First-principles data

PBEsol gives Pd substituting for Si (site 3 of 3) in BaSi2 [Pnma] (1 in 16) a unit-cell edge length a of 8.656 Å, a lattice parameter b of 6.535 Å, a cell length c of 11.51 Å, an average distance from the dopant site to its 3 nearest neighbors of 2.528 Å and a lattice volume change on a per-atom basis of -2.334 %.
r2SCAN predicts that ordered MgS<sub>0.5</sub>Se<sub>0.5</sub> [R-3m, No. 166] (remark: without LO-TO splitting) has an ω<sub>max</sub>(Γ) of 351 cm-1.
r2SCAN predicts that In<sub>2</sub>LaPd<sub>2</sub> [I4/mmm, No. 139] has a magnitude of the Pd quadrupole coupling constant of 60.1 MHz, a frequency of the uppermost Pd NQR line of 18.0 MHz, a V<sub>zz</sub>(In) of -5.76 ×10²¹ V/m², a η<sub>Q</sub>(In) of 0.00, a magnitude of the In quadrupole coupling constant of 108 MHz and a frequency of the uppermost In NQR line of 17.9 MHz.
r²SCAN + spin-orbit coupling gives p-type carriers in Ca<sub>4</sub>P<sub>2</sub>Se [Fd-3m, No. 227] a thermoelectric power (TEP) at 900 K with doping of 1e+18 per cubic centimetre of 870 μV K⁻¹, a thermoelectric power (TEP) at 900 K with doping of 1e+19 per cubic centimetre of 674 μV K⁻¹, a thermoelectric power (TEP) at 900 K with doping of 1e+20 per cubic centimetre of 475 μV K⁻¹ and a thermoelectric power (TEP) at 900 K with doping of 1e+21 per cubic centimetre of 275 μV K⁻¹.
r²SCAN+U predicts that K<sub>4</sub>Np<sub>3</sub>O<sub>12</sub>Rb [I4/mmm, No. 139] has a V<sub>zz</sub>(Rb) of 0.61 ×10²¹ V/m², a η<sub>Q</sub>(Rb) of 0.00, a magnitude of the Rb quadrupole coupling constant of 1.96 MHz, a frequency of the uppermost Rb NQR line of 0.981 MHz, a V<sub>zz</sub>(K) of 1.47 ×10²¹ V/m² and a η<sub>Q</sub>(K) of 0.03.
r2SCAN predicts that P on N's site next to Sn on Ga's site in wurtzite GaN [P63mc] has an E<sub>bind</sub> for (P<sub>N</sub>-Sn<sub>Ga</sub>)<sup>+</sup> from P<sub>N</sub><sup>0</sup> + Sn<sub>Ga</sub><sup>+</sup> (positive if bound) of -0.14 eV.
r²SCAN+rVV10 gives C<sub>14</sub>H<sub>26</sub>Cl<sub>8</sub>Cu<sub>2</sub>N<sub>4</sub>O<sub>2</sub> [P-1, No. 2] a magnitude of the O quadrupole coupling constant of 7.40 MHz and a frequency of the uppermost O NQR line of 2.07 MHz.
r2SCAN predicts that GeMnRh [Pnma, No. 62] has an electronic density of states at the Fermi level N(E<sub>F</sub>) of 0.26 per eV per atom.
BEEF-vdW predicts that As<sub>2</sub>Ba<sub>3</sub>BiNa<sub>3</sub> [P-62m, No. 189] has a lowest zone-center optical phonon frequency (negative if imaginary) of 52.31 cm-1.
r²SCAN+U gives F<sub>6</sub>LiMoTl<sub>2</sub> [Fm-3m, No. 225] an average electron effective mass of 0.46 m_e.
HSE06 predicts that KO<sub>2</sub>Tl [P-3m1, No. 164] has a computed minimum direct band gap of 2.187 eV.
r²SCAN+rVV10 predicts that TiWS2Te2 [P-6m2] (-1% uniaxial strain along [11-20]) has a unit-cell edge length a of 3.436 Å, a cell length c of 13.11 Å, a mass density of 6.872 g/cc, an avg. NN distance r<sub>NN</sub> of 2.587 Å, a shortest Te nearest-neighbour distance of 2.708 Å and a first-shell Te bond distance (max.) of 2.714 Å.
r²SCAN+rVV10 predicts that a P4/mbm Hf<sub>3</sub>Si<sub>2</sub>(110)/I-4 ZnGa<sub>2</sub>S<sub>4</sub>(100) stack has a shortest interatomic distance across the interface of 2.46 Å and an interface dipole of -1.05 eV.
r²SCAN+rVV10 gives a Fm-3m Ca(100)/Fm-3m TiC(100) stack an ideal work of separation (W<sub>sep</sub>) of 1.53 J/m^2, a shortest interatomic distance across the interface of 2.50 Å and a contact potential across the interface of -1.80 eV.
PBEsol predicts that BaCoO<sub>8</sub>S<sub>2</sub> [R-3, No. 148] has a computed electronic band gap of 0.4 eV.
r2SCAN predicts that B<sub>4</sub>CrV [Immm, No. 71] has an imaginary dielectric function ε<sub>2</sub> (interband only) at 0.5 eV of 68, an imaginary dielectric function ε<sub>2</sub> (interband only) at 0.75 eV of 57, an imaginary dielectric function ε<sub>2</sub> (interband only) at 1 eV of 39, an imaginary dielectric function ε<sub>2</sub> (interband only) at 1.25 eV of 30, an imaginary dielectric function ε<sub>2</sub> (interband only) at 1.5 eV of 24 and an imaginary dielectric function ε<sub>2</sub> (interband only) at 2 eV of 20.
r2SCAN predicts that In4NAs3 [P3m1] has a near-Fermi-level density of states (DOS, window half-width ≈ 0.2 eV) of 0.074 states/eV per atom.
r2SCAN gives FeMnSnTa [F-43m, No. 216] (at a temperature of 600 K) a κ<sub>lat</sub> of 5.5 W/m·K, an isotopically pure lattice thermal conductivity of 5.6 W/m·K, a lattice contribution to the thermal conductivity with 100 nm grains of 4.4 W/m·K, a lattice thermal diffusivity of 2.1 mm²/s, a C<sub>V</sub> per unit volume of 2.68 MJ/(m³ K) and a C<sub>v</sub>-weighted anharmonic phonon linewidth as % of frequency of 1.4.
r2SCAN gives the As<sub>3</sub>SbSi<sub>2</sub>Zn<sub>2</sub> (100) surface [C2, No. 5] (terminated by half a plane of SbAs, with ZnSi beneath, from the bulk band edges) a surface EA of 4.2 eV.
r²SCAN+rVV10 predicts that C<sub>13</sub>H<sub>11</sub>ClF<sub>3</sub>NO<sub>2</sub> [P-1, No. 2] has an effective electron mass at 6° to the a direction of 9.6 m_e and an electron effective mass along an axis tilted 13 degrees from [011] of 24 m_e.
OFR2 predicts that ZnAg2TiS4 [I-4] has an enthalpy of formation of -0.8 eV atom⁻¹.
r²SCAN+rVV10 gives a P6/mmm YSi<sub>2</sub>(11-20)/Pnma YF<sub>3</sub>(101) stack a shortest interatomic distance across the interface of 2.26 Å and an interface dipole of 0.55 eV.
r²SCAN+rVV10 with HSE06 band edges predicts that I-42d CuAlS2(110) on F-43m InSb(110) has a valence band offset ΔE<sub>v</sub> (positive if lower in InSb) of -1.07 eV and a conduction band offset ΔE<sub>c</sub> (positive if lower in InSb) of 1.97 eV.
r2SCAN gives Ba<sub>4</sub>Ga<sub>3</sub>Ni [Pmm2, No. 25] a barium 5d density of states at the Fermi energy per eV per barium atom of 0.83, a nickel 3d density of states at the Fermi energy per eV per nickel atom of 0.48, a gallium 4s density of states at the Fermi energy per eV per gallium atom of 0.015 and a gallium 4p density of states at the Fermi energy per eV per gallium atom of 0.50.
r²SCAN+rVV10 gives BiBr<sub>6</sub>CsIn<sub>2</sub> [R3, No. 146] a d<sub>NN</sub>(Bi–Br) of 2.82 Å, a d<sub>NN</sub>(In–Br) of 3.06 Å and a d<sub>NN</sub>(Cs–Br) of 3.62 Å.
r2SCAN predicts that GaNb<sub>3</sub>Ru<sub>4</sub> [R-3m, No. 166] has an imaginary dielectric function ε<sub>2</sub> (interband only) at 0.5 eV of 74, an imaginary dielectric function ε<sub>2</sub> (interband only) at 0.75 eV of 39, an imaginary dielectric function ε<sub>2</sub> (interband only) at 1 eV of 30, an imaginary dielectric function ε<sub>2</sub> (interband only) at 1.25 eV of 30, an imaginary dielectric function ε<sub>2</sub> (interband only) at 1.5 eV of 32 and an imaginary dielectric function ε<sub>2</sub> (interband only) at 2 eV of 34.
r2SCAN predicts that AlO<sub>5</sub>SrTa [C2/c, No. 15] (remark: without LO-TO splitting) has an ω<sub>max</sub>(Γ) of 941 cm-1.
r²SCAN+rVV10 predicts that an Im-3m K(110)/P3<sub>2</sub>21 SiO<sub>2</sub>(10-10) stack has a shortest interatomic distance across the interface of 2.51 Å.
HSE06 gives Ca<sub>2</sub>Fr<sub>3</sub>H<sub>7</sub> [I4/mmm, No. 139] a computed electronic band gap of 3.8 eV.
r2SCAN gives C<sub>3</sub>TaTi<sub>2</sub> [Pnma, No. 62] an enthalpy of formation of -0.9 eV atom⁻¹.
r2SCAN gives MgPd<sub>2</sub>Zr [P6<sub>3</sub>/mmc, No. 194] a phonon-limited basal-plane resistivity at 300 K of 29.86 μΩ cm, a phonon-induced electrical resistivity in the c direction at 300 K of 20.96 μΩ cm, an electron-phonon coupling constant λ of 0.391 and an electron MFP at 300 K of 5.665 nm.
In experiments on SnO2 (Pbcn), a = 4.714, b = 5.727, c = 5.214 Å (powder, X-ray diffraction, on the paper's own axes). In experiments on unstrained SnO2 (tetragonal, P42/mnm), the density is 7 g/cm³. r2SCAN predicts that columbite-type tin dioxide (-3% biaxial strain parallel to (100)) has a unit-cell edge length a of 4.903 Å, a lattice parameter b of 5.580 Å, a cell length c of 5.091 Å, a mass density of 7.187 g/cc, an avg. NN distance r<sub>NN</sub> of 2.020 Å and a shortest Sn nearest-neighbour distance of 2.020 Å.